Formula; Space group; System; measured; Theory; Result
Cs₃LiU₂S₆; C2/m, #12; -; -; r²SCAN+rVV10; "unscreened plasma frequency 0.38 eV; root mean square (RMS) electron velocity on the Fermi surface 1.12 ×10⁵ m/s; resistivity–mean free path product (ρλ) 407 ×10⁻¹⁶ Ω m²; ω_p,min 0.07 eV; largest intraband plasma frequency 0.55 eV; product of resistivity and electron mean free path along the most favourable axis 200 ×10⁻¹⁶ Ω m²"
Zr₄Cr₄MnFe₃; Amm2, #38; -; -; DFT-r2SCAN; average volume per atom 15.8 Å³/atom
Sr(XeF₂)₃(PF₆)₂; C2/m, #12; (001) face, terminated by F over F (out of Xe₂F), F₂P, F, F, 2 F, 2 Xe (out of Xe₂F), 2 F, Sr and 2 F, from the bulk band edges; -; r²SCAN+rVV10; surface electron affinity 7.03 eV
MgAl₂S₄; I4̄, #82; -; MgAl2S4 (Pnma): optical gap = 4.33 eV (at 13 K, by optical absorption, on a single crystal); DFT-HSE06; calculated E_g 4.48 eV
Fe2PtCl8; C2/m; -; -; r²SCAN+U+rVV10; E(VB) − E(VB−1) in the spin channel of the valence-band maximum 0.00 eV
LaSb₂O₄I; P4/mmm, #123; -; -; DFT-r2SCAN; lowest zone-center optical phonon frequency (negative if imaginary) -37.20 cm^-1
AgClF; C2/c, #15; -; -; DFT-r2SCAN; "conduction-band effective mass along the bc-plane normal 0.31 mₑ; b-axis electron effective mass 0.43 mₑ; effective electron mass in the c direction 2.8 mₑ"
Ti4In3B2; Pm; -; -; DFT-r2SCAN; heat of formation -0.50 eV atom⁻¹
Ag2BiSbSe4; I-4m2; -; -; DFT-r2SCAN; average volume per atom 24.4 Å³/atom
YWB₄; Pbam, #55; -; -; DFT-r2SCAN; "yttrium 4d occupation number per atom 2.0; band center ε_4d − E_VBM of occupied Y states -3.71 eV; tungsten 5d occupation number per atom 4.8; band center ε_5d − E_VBM of occupied W states -3.29 eV; boron 2p occupation number per atom 2.5; band center ε_2p − E_VBM of occupied B states -4.43 eV"
theta-Al₂O₃; -; hydrogen–gallium defect pair (Hᵢ–Ga_{Al}); -; DFT-r2SCAN; "E_bind for Ga_{Al}× + Hᵢ• ⇌ (Ga_{Al}–Hᵢ)• (positive means attraction) 0.04 eV; E_bind for Ga_{Al}× + Hᵢ′ ⇌ (Ga_{Al}–Hᵢ)′ (positive means attraction) 0.07 eV"
Zr₂Zn₃Al; Pmm2, #25; -; -; DFT-r2SCAN; "modulus of rigidity (G) 83.9 GPa; Young's modulus 203 GPa; ν 0.21; crystallographic density D_x 6.52 g/cm^3; bulk modulus of elasticity 116 GPa; universal elastic anisotropy index 0.21"